{"formula": "TlScVCl6", "sg": "P-31c", "xc": "r²SCAN+U+rVV10", "mean Bader charge (Tl) [e]": 0.80, "mean Bader charge (Sc) [e]": 2.02, "mean Bader charge (V) [e]": 1.45, "mean Bader charge (Cl) [e]": -0.71}
{"formula": "orthorhombic Cs2HgSe2", "sg": "No. 55", "xc": "r²SCAN+D3", "volume [Å³ per atom]": 40.5, "experiment": "volume 39.83 Å³/atom (100 K, diffraction)"}
{"formula": "triclinic Be2Zn3CdSe3STe2", "sg": "No. 1", "xc": "HSE06", "bulk modulus [GPa]": 60}
{"formula": "cubic BeP2N4", "sg": "No. 227", "xc": "HSE06", "calculated least direct gap [eV]": 5.31, "density [g/cm³]": 4.04, "energy above competing phases [meV/atom]": 228}
{"formula": "monoclinic IrPdAl4", "sg": "No. 12", "xc": "r²SCAN", "electrons per atom (filled shells, Ir 5d)": 8.2, "band centre from the Fermi level (filled shells, Ir 5d) [eV]": -3.79, "electrons per atom (filled shells, Pd 4d)": 9.3, "band centre from the Fermi level (filled shells, Pd 4d) [eV]": -4.45, "electrons per atom (filled shells, Al 3p)": 2.2, "band centre from the Fermi level (filled shells, Al 3p) [eV]": -4.76}
{"formula": "Ba2.238Ca0.762SnO", "sg": "No. 221", "case": "statistically disordered mixed crystal", "xc": "r²SCAN+rVV10", "remark": "HSE06's gap comes out narrower than the semilocal one, so one of them is wrong", "volume [Å³ per atom]": 29.7}
{"formula": "rhombohedral RbPmSe2", "sg": "No. 166", "xc": "r²SCAN+rVV10 shifted to the HSE06 gap", "refractive index at long wavelengths": 2.27, "electronic permittivity": 5.16, "refractive index at 589 nm": 2.43, "birefringence at long wavelengths": 0.121, "birefringence at 589 nm": 0.169, "Abbe number": 10}
{"formula": "rhombohedral Mg8Mn3O11", "sg": "No. 166", "case": "at 600 K", "xc": "r²SCAN+U", "frequency below which heat is carried (50%) [cm-1]": 180, "frequency below which heat is carried (90%) [cm-1]": 381}
{"formula": "orthorhombic ZnPt3O6", "sg": "No. 65", "xc": "r²SCAN shifted to the HSE06 gap", "calculated onset above band gap [eV]": 0.15, "onset of direct absorption at 10 per μm [eV]": 1.69, "efficiency of an ideal solar cell 0.5 μm thick by direct absorption [%]": 28.8}
{"formula": "monoclinic Ba2TcH7", "sg": "No. 8", "xc": "HISS+SOC", "lowest optical phonon at the zone centre (negative if imaginary) [cm⁻¹]": 42.42}
{"formula": "cubic perovskite CsCaF3", "sg": "Pm-3m", "xc": "r²SCAN", "electron Frohlich coupling": 4.16, "electron polaron binding [meV]": 168, "electron polaron mass [m_e]": 1.2, "mean longitudinal polar phonon [meV]": 38}
{"formula": "BaPt(PO4)2", "sg": "C2/m", "case": "electrons", "xc": "r²SCAN + spin-orbit coupling", "Seebeck coefficient at 600 K (doping 1e+18 per cm³) [μV/K]": -759, "Seebeck coefficient at 600 K (doping 1e+19 per cm³) [μV/K]": -560, "Seebeck coefficient at 600 K (doping 1e+20 per cm³) [μV/K]": -362, "Seebeck coefficient at 600 K (doping 1e+21 per cm³) [μV/K]": -164}
{"formula": "orthorhombic BaPrCuTe3", "sg": "No. 63", "xc": "r²SCAN+rVV10 shifted to the HSE06 gap", "refractive index at 589 nm (along a)": 3.30, "refractive index at 589 nm (along b)": 3.10, "refractive index at 589 nm (along c)": 3.39}
{"formula": "rhombohedral ZrNb2Si2C5", "sg": "No. 160", "xc": "HSE06", "density of states within about 0.2 eV of the Fermi level [states/eV per atom]": 0.289}
{"formula": "tetragonal CuAg12In3", "sg": "No. 123", "xc": "r²SCAN", "plasma frequency [eV]": 7.47, "rms Fermi velocity [×10⁵ m/s]": 11.8, "resistivity times mean free path [×10⁻¹⁶ Ω m²]": 10.8, "lowest plasma frequency [eV]": 7.09, "highest plasma frequency [eV]": 7.65, "resistivity times mean free path along best axis [×10⁻¹⁶ Ω m²]": 10.1}
{"formula": "tetragonal Zr2AuGe2", "sg": "No. 127", "xc": "r²SCAN", "unscreened plasma energy of free electrons [eV]": 2.76, "least unscreened plasma energy over polarisations [eV]": 2.16, "lowest plasmon [eV]": 16.98, "sunlight absorbed by an opaque piece [%]": 49, "daylight through a 10 nm film [%]": 23, "width of hyperbolic range [eV]": 0.00}
{"formula": "quartz-type GaAsO4", "case": "Cl_{O} center, site 6c at 0.1 0.7 0.79", "xc": "r²SCAN with HSE06 band edges", "transition level above valence band (+1/-1) [eV]": 4.04, "transition level below conduction band (+1/-1) [eV]": 1.37}
{"formula": "rhombohedral Ta5V2C7", "sg": "No. 166", "case": "W_{Ta} center (site 3 of 3), 6.67% W", "xc": "r²SCAN", "density of states within about 0.4 eV of the Fermi level [states/eV per atom]": 0.385}
{"formula": "orthorhombic NbW5", "sg": "No. 65", "xc": "r²SCAN", "adsorption energy of H2O by r2SCAN [eV]": -0.85, "adsorption energy of NH3 by r2SCAN [eV]": -1.19, "adsorption energy of H2O less that of NH3 by r2SCAN [eV]": 0.331}
{"formula": "cubic Li9NS3", "sg": "No. 221", "xc": "DSH", "calculated smallest direct gap [eV]": 4.319}
{"formula": "tetragonal La2YMg3", "sg": "No. 123", "xc": "r²SCAN", "mean interband ε2 from 800 to 2500 nm": 34}
{"formula": "2H-YCuO2", "sg": "No. 194", "case": "Cu_{i} center", "xc": "DD-RSH-CAM", "remark": "further charges may be stable", "transition level above valence band (+1/0) [eV]": 3.37, "transition level below conduction band (+1/0) [eV]": 1.64}
{"formula": "orthorhombic LuOsB4", "sg": "No. 55", "xc": "r²SCAN", "shear modulus [GPa]": 191, "Young's modulus [GPa]": 457, "Poisson ratio": 0.20, "density [g/cm³]": 11.4, "hydrostatic bulk modulus [GPa]": 252, "universal anisotropy index": 0.07}
{"formula": "6H-Ba3Cr2WO9", "sg": "No. 194", "xc": "r²SCAN+U", "distance to the next valence band of its spin [eV]": 0.00}
{"formula": "orthorhombic Sc2Zr5In", "sg": "No. 38", "xc": "r²SCAN", "interband ε2 (0.5 eV)": 78, "interband ε2 (0.75 eV)": 61, "interband ε2 (1 eV)": 51, "interband ε2 (1.25 eV)": 40, "interband ε2 (1.5 eV)": 30, "interband ε2 (2 eV)": 20}
{"formula": "Zn0.125Cd0.875S0.1875Se0.8125/InAs0.6875P0.0625Sb0.25 on GaSb(110)", "xc": "HSE06 + spin-orbit coupling", "hole barrier from the first layer into the second [eV]": -1.16, "calculated first layer's gap [eV]": 1.43, "calculated second layer's gap [eV]": 0.114}
{"formula": "CsPuO2(CO3)", "sg": "P63/mmc", "xc": "r²SCAN", "nearest neighbours (C–O) [Å]": 1.28, "nearest neighbours (Pu–O) [Å]": 1.80, "nearest neighbours (Cs–O) [Å]": 3.19}
{"formula": "Ti10In3Sb3", "sg": "P-62m", "xc": "r²SCAN", "calculated band gap [eV]": 0.00}
{"formula": "monoclinic Pt5Cd", "sg": "No. 12", "xc": "GGA-PBEsol", "lowest optical phonon at the zone centre (negative if imaginary) [cm⁻¹]": 81.73}
{"formula": "orthorhombic Ti2Zn3Al3", "sg": "No. 47", "xc": "r²SCAN", "bulk modulus [GPa]": 116}
{"formula": "C2/m Ga2O3(100) covered by P3_121 Te(10-10)", "xc": "r²SCAN+rVV10", "work of separation [J/m²]": 0.322, "shortest distance across [Å]": 3.13, "interface dipole [eV]": 0.125}
{"formula": "hexagonal NpBr3", "sg": "No. 176", "xc": "r²SCAN+U", "magnetic moment [μB per atom]": 1.00}